Calculated properties

formula	space group	system	theory	remark	result	observed
Zn3Hg2S4Te	Imm2	+1.6% biaxial strain in the (001) plane	DFT (PBEsol)	-	average volume per atom 23 A^3/atom	-
phenacite-type trigermanium tetranitride	-	holes	r2SCAN with spin–orbit coupling	-	Seebeck coefficient S at T = 900 K and doping concentration 1e+18 cm⁻³ 801 uV/K; Seebeck coefficient S at T = 900 K and doping concentration 1e+19 cm⁻³ 603 uV/K; Seebeck coefficient S at T = 900 K and doping concentration 1e+20 cm⁻³ 404 uV/K; Seebeck coefficient S at T = 900 K and doping concentration 1e+21 cm⁻³ 204 uV/K	-
Sn4Au2Pd2Sr3	Immm	-	r2SCAN meta-GGA	-	number of electrons in occupied 4d states per Pd atom 9.4; centroid of the occupied Pd 4d PDOS (EF = 0) -3.25 eV; number of electrons in occupied 5d states per Au atom 9.7; centroid of the occupied Au 5d PDOS (EF = 0) -4.82 eV; number of electrons in occupied 5s states per Sn atom 1.6; centroid of the occupied Sn 5s PDOS (EF = 0) -7.58 eV	-
TaNO	C2/m	under uniaxial strain of -4.5% in the [001] direction	WC	-	average volume per atom 13 A^3/atom	unstrained TaNO (C2/m): volume 13.51 Å³/atom (diffraction)
lithium bitartrate	P2_1	negative charge carriers (e⁻)	r2SCAN with spin–orbit coupling	The electrons are so heavy that they may hop rather than move in bands, which the calculation assumes	Seebeck coefficient S at T = 600 K and doping concentration 1e+18 cm⁻³ -819 uV/K; Seebeck coefficient S at T = 600 K and doping concentration 1e+19 cm⁻³ -621 uV/K; Seebeck coefficient S at T = 600 K and doping concentration 1e+20 cm⁻³ -422 uV/K; Seebeck coefficient S at T = 600 K and doping concentration 1e+21 cm⁻³ -220 uV/K	-
InPdBa	P-6m2	-	DFT-LDA	-	lowest ω_opt(Γ) (< 0 if imaginary) 57.34 1/cm	-
thortveitite-type In2Ge2O7	C2/m	neutral O vacancy, site 2c at 0 0 0.5, O-rich	r2SCAN meta-GGA	-	unrelaxed defect formation energy 4.44 eV; net magnetic moment change Δμ 0.0 μB	-
Cs2AgVTe4	Fddd	-	r2SCAN+rVV10	-	D_calc 5.03 g/cm^3; ΔE vs. competing phases 34 meV/atom; E_coh 3.20 eV atom⁻¹	-
C2H5N9O	P2_1/c	-	r2SCAN+rVV10	-	average QTAIM atomic volume of C 5.0 Å³; average QTAIM atomic volume of H 2.0 Å³; average QTAIM atomic volume of O 19.3 Å³; average QTAIM atomic volume of N 13.1 Å³	-
InZnCuY	F-43m	-	r2SCAN meta-GGA	-	shear modulus 41.7 GPa; Young's modulus 107 GPa; ν 0.29; D_calc 7.39 g/cm^3; B 85.3 GPa; universal anisotropy index A^U 0.25	-
Y3Al4Si2	P-62m	-	r2SCAN meta-GGA	-	number of electrons in occupied 4d states per Y atom 2.3; centroid of the occupied Y 4d PDOS (EF = 0) -2.56 eV; number of electrons in occupied 3p states per Al atom 2.1; centroid of the occupied Al 3p PDOS (EF = 0) -3.73 eV; number of electrons in occupied 3p states per Si atom 3.0; centroid of the occupied Si 3p PDOS (EF = 0) -3.01 eV	-
Ag4PdCa5	P4/mmm	under uniaxial strain of -0.5% in the [100] direction	PET-OMAD-S (machine-learned potential)	-	average volume per atom 23 A^3/atom	-